{"compound": "LiAgVO4", "space_group": "Imma", "method": "r2SCAN+U", "theoretical least direct gap [eV]": 0.54}
{"compound": "SbBO3", "space_group": "R3c", "method": "HSE06", "theoretical least direct gap [eV]": 4.72}
{"compound": "K3TaSe4", "space_group": "I-43m", "method": "r2SCAN with independent particles and HSE06's gap, at 589 nm", "birefringence at 589 nm, if that lies below the direct gap": 0.000, "refractive index at 589 nm, if that lies below the direct gap": 2.28}
{"compound": "Mn2ZnP2", "space_group": "P42/nmc", "system": "transition: Néel", "method": "r2SCAN fit to orders, Monte Carlo", "Néel temperature by the fit to orders [K]": 562}
{"compound": "dibarium nitride", "space_group": "R-3m", "method": "SevenNet-l3i5 (machine-learned potential)", "volume [Å³/atom]": 36.1, "measured": "volume = 35.03 Å³/atom (293 K, diffraction)"}
{"compound": "aluminium antimonide", "space_group": "F-43m", "system": "+3% uniaxial strain along [110], other dimensions held", "method": "HSEsol", "theoretical smallest direct gap [eV]": 1.950, "measured": "unstrained AlSb (zincblende, F-43m): smallest direct gap = 2.3 eV (295 K, critical point E0, electroreflectance)"}
{"compound": "Hf2TiCN2", "space_group": "P-3m1", "method": "PET-OMat-S (machine-learned potential)", "bulk modulus [GPa]": 246}
{"compound": "Cs3Zr4Se8", "space_group": "R-3m", "method": "r2SCAN+rVV10", "magnetic moment [μB/atom]": 0.00}
{"compound": "Sr4Ta2O9", "space_group": "P-3m1", "method": "HSE06", "magnetic moment [μB/atom]": 0.00}
{"compound": "lithium magnesium nitride", "space_group": "F-43m", "method": "r2SCAN", "static dielectric constant": 9.7}
{"compound": "thallium(I) orthoborate", "space_group": "P6_3/m", "method": "HSE06", "theoretical least direct gap [eV]": 2.21}
{"compound": "LaRuSn", "space_group": "Pnma", "method": "r2SCAN", "formation energy [eV/atom]": -0.58}
{"compound": "NbSiAs", "space_group": "P4/nmm", "method": "PBEsol", "density of states within about 0.2 eV of the Fermi level [states/eV per atom]": 0.196, "Drude plasma energy (mean over directions) [eV]": 2.051, "Drude plasma energy (in the basal plane) [eV]": 2.133, "Drude plasma energy (along c) [eV]": 1.877, "resistivity times mean free path, ρλ (mean over directions) [10⁻¹⁶ Ω m²]": 49.15, "resistivity times mean free path, ρλ (in the basal plane) [10⁻¹⁶ Ω m²]": 44.13}
{"compound": "LiMgCo4", "space_group": "F-43m", "method": "r2SCAN", "largest atomic moment [μB]": 1.89, "magnetisation [T]": 1.00, "size of the spin polarisation at Fermi level [%]": 60, "lead of parallel spins over the best other order [meV per magnetic atom]": 128.2}
{"compound": "ZnSiN2", "space_group": "R3m", "system": "-1.5% biaxial strain in the (0001) plane", "method": "HSE06@PBE", "theoretical smallest direct gap [eV]": 2.342}
{"compound": "YCd", "space_group": "Pm-3m", "method": "PBEsol", "remark": "without LO-TO splitting", "highest zone-center phonon [cm-1]": 129}